First-principles data

Within r2SCAN+U, Nb₃MoO₈ (space group #8) is found to have a net magnetic moment of 0.0 μB per atom.
Within DFT-r2SCAN, ErAgSe₂ (space group #19) is found to have a mean Bader charge (Ag) of 0.33 e, a mean Bader charge (Er) of 1.91 e and a mean Bader charge (Se) of -1.12 e.
Within band alignment (HSE06, as a correction to r2SCAN), the (110) Sc₂TiO₅ surface (space group #63) (against: GaAs) is found to have a barrier for electrons from GaAs by HSE06 of 1.46 eV, a barrier for holes from GaAs by HSE06 of 2.11 eV and a limiting barrier from GaAs by HSE06 at the most stable face of 1.46 eV.
Within DFT-r2SCAN, Ti3Mn (space group Immm) (at 4.5 GPa) is found to have a longest distance from Ti to its first shell of neighbours of 3.019 Å and a change in volume of -2.925 %.
Within r2SCAN+rVV10, C16H19BrO2S (space group P-1) is found to have an electrons per atom (filled shells, C 2p) of 2.8, a band centre from the valence band top (filled shells, C 2p) of -4.87 eV, an electrons per atom (filled shells, H 1s) of 0.7, a band centre from the valence band top (filled shells, H 1s) of -5.09 eV, an electrons per atom (filled shells, O 2p) of 4.5 and a band centre from the valence band top (filled shells, O 2p) of -3.96 eV.
Within DFT-HSE06, Mg₃NiO₄ (space group #221) is found to have a birefringence at 248 nm on HSE06's bands of 0.000 and a refractive index at 248 nm on HSE06's bands of 2.07.
TiMnIrSi (space group #216) was studied in DFT-r2SCAN, where its nearest neighbours (Mn–Si) equals 2.55 Å, its nearest neighbours (Ti–Ir) equals 2.55 Å and its nearest neighbours (Ti–Mn) equals 2.55 Å.
Within DFT-HSE06, the (001) RuAl₁₂ surface (space group #204) (11.2 Å film) is found to have a density of states within about 0.2 eV of the Fermi level of 0.291 states/eV per atom.
Within r2SCAN+rVV10, La2Pa2Se7 (space group Imm2) is found to have a nearest neighbours (Pa–Se) of 2.83 Å and a nearest neighbours (La–Se) of 2.92 Å.
Within G0W0 with spin-orbit coupling, ordered Ge₀.₁₂₅Si₀.₈₇₅ (space group #215) is found to have a computed band gap of 1.1 eV.
Within r2SCAN with spin–orbit coupling, monoclinic MoTe₂ (remark: The undoped crystal's own electrons and holes change the coefficient by 10 μV/K or more up to 10²⁰ per cm³ at 300 K, up to 10²¹ at 600 K and up to 10²¹ at 900 K, and the second set's often at heavier doping and lower temperature too. Those values, of which some even have their sign reversed, hang on the overlap, and on giving electrons and holes the same relaxation time. r2SCAN can close a real gap. HSE06 gives these bands no gap) is found to have a undoped Seebeck coefficient (best conducting, 300 K) of -44 μV/K, a undoped Seebeck coefficient (best conducting, 600 K) of -55 μV/K, a undoped Seebeck coefficient (best conducting, 900 K) of -52 μV/K, a undoped Seebeck coefficient (second, 300 K) of -10 μV/K, a undoped Seebeck coefficient (second, 600 K) of 15 μV/K and a undoped Seebeck coefficient (second, 900 K) of 34 μV/K.
Y₂Mn₂C₃ (space group #12) was studied in DFT-r2SCAN, where its elastic constant (C46) equals 16.7 GPa.
The Hf 4f core level of Hf5Ga2C3 (space group R-3m) (reference: hafnium, in space group 194) was studied in DFT-r2SCAN, where its binding energy from the Fermi level equals 14.02 eV, its binding energy shift equals -0.18 eV, its initial state part of the shift equals -0.54 eV and its screening part of the shift equals 0.37 eV.
Mo₂P₄O₁₅ (space group #4) was studied in DFT-HSE06, where its computed band gap equals 3.3 eV.
KLiYF5 (space group P21/c) was studied in DFT-r2SCAN, where its mean Bader basin volume (K) equals 18.8 Å³, its mean Bader basin volume (Li) equals 3.0 Å³, its mean Bader basin volume (Y) equals 11.6 Å³ and its mean Bader basin volume (F) equals 15.2 Å³.
Within r2SCAN+U, Sr₄NiFe₃O₁₂ (space group #229) is found to have a magnetisation of 0.63 T and a spin polarisation at Fermi level of 1 %.
KCuMnCl₆ (space group #5) was studied in r2SCAN+U+rVV10, where its nearest neighbours (Cu–Cl) equals 2.25 Å, its nearest neighbours (Mn–Cl) equals 2.27 Å and its nearest neighbours (K–Cl) equals 3.04 Å.
Im-3m Na(110) on Cmc21 Si2N2O(110) was studied in r2SCAN+rVV10 (remark: this method failed a lab check: work of separation), where its work of separation equals 1.57 J/m².
Within r2SCAN+rVV10, Pr(HPO3)(H2PO2)·2H2O (space group P212121) is found to have a volume of 11 Å³ per atom. Experimentally, it has a volume of 11.59 Å³/atom (diffraction).
Within DFT-HSE06, a silicon dopant on an antimony site (site 1 of 4) in ordered In₀.₂₅Al₀.₇₅Sb (space group #160) (6.25% Si) is found to have a computed widest gap near the Fermi level of 1.275 eV and a computed gap between filled and empty levels of 0.000 eV.
Within r2SCAN+rVV10, Cs₂Ag₂ThSe₄ (space group #12) (at 300 K) is found to have a frequency below which heat is carried in 100 nm grains (50%) of 34 cm-1 and a frequency below which heat is carried in 100 nm grains (90%) of 66 cm-1.
C₆H₄CoN₄O₂ (space group #19) was studied in r2SCAN+rVV10 shifted to the HSE06 gap, where its onset of direct absorption at 1 per μm equals 3.80 eV, its computed onset above band gap equals 0.02 eV, its onset of direct absorption at 10 per μm equals 4.67 eV, its direct absorption at 589 nm equals 0.00 per μm and its efficiency of an ideal solar cell 0.5 μm thick by direct absorption equals 0.2 %.
Within DFT-r2SCAN, Ba₆Nb₂O₁₁ (space group #1) is found to have an elastic constant (C24) of -2.4 GPa, an elastic constant (C25) of -0.2 GPa, an elastic constant (C26) of 5.5 GPa, an elastic constant (C34) of 1.2 GPa, an elastic constant (C35) of 3.3 GPa and an elastic constant (C36) of 3.0 GPa.
Within DFT-r2SCAN, Y₄PtPS₂ (space group #10) is found to have an elastic constant (C11) of 142 GPa, an elastic constant (C12) of 49.8 GPa, an elastic constant (C13) of 69.2 GPa, an elastic constant (C22) of 152 GPa, an elastic constant (C23) of 59.8 GPa and an elastic constant (C33) of 125 GPa.
Within DFT-HSE06, SrPbFeBiO6 (space group F-43m) (on the lattice of SrPbFeNbO6) (remark: doubtful) is found to have a computed band gap of 1.7 eV.
Within DFT-r2SCAN, Ba₄Ag₂Zn (space group #139) is found to have a shear modulus of 10.2 GPa, a Young's modulus of 26.2 GPa, a Poisson ratio of 0.28, a density of 5.10 g/cm³, a hydrostatic bulk modulus of 20.1 GPa and a universal anisotropy index of 0.13.
Within DFT-r2SCAN, Bi₂Al₄O₉ (space group #55) is found to have an electronic permittivity by r2SCAN of 3.95.
Within r2SCAN+U, Cu₂TiV₃(PO₄)₆ (space group #1) is found to have an electrons per atom (filled shells, P 3p) of 1.0, a band centre from the Fermi level (filled shells, P 3p) of -7.14 eV, an electrons per atom (filled shells, O 2p) of 5.0 and a band centre from the Fermi level (filled shells, O 2p) of -4.92 eV.
Ga₄AlAs₃Sb₂ (space group #160) (+2.4% biaxial strain in the (10-10) plane) was studied in DFT-PBEsol, where its volume equals 26 Å³ per atom.
C14H15N5S2 (space group P-1) was studied in r2SCAN with spin–orbit coupling, where its valence spin splitting equals 0.00 meV, its valence spin splitting coefficient α equals 0.00 eV Å, its conduction spin splitting equals 0.00 meV and its conduction spin splitting coefficient α equals 0.00 eV Å.
Within DFT-r2SCAN, Ca4Zn3Ga (space group R-3m) is found to have a unscreened plasma energy of free electrons of 5.70 eV, a lowest plasmon of 11.87 eV, a plasmonic quality −ε1/ε2 at 633 nm of 0.47, a sunlight absorbed by an opaque piece of 32 %, a daylight through a 10 nm film of 36 % and a width of hyperbolic range of 0.00 eV.
Within DFT-r2SCAN, Ta₄Ge₂C (space group #55) is found to have an interband ε2 (3 eV) of 17 and an interband ε2 (5 eV) of 12.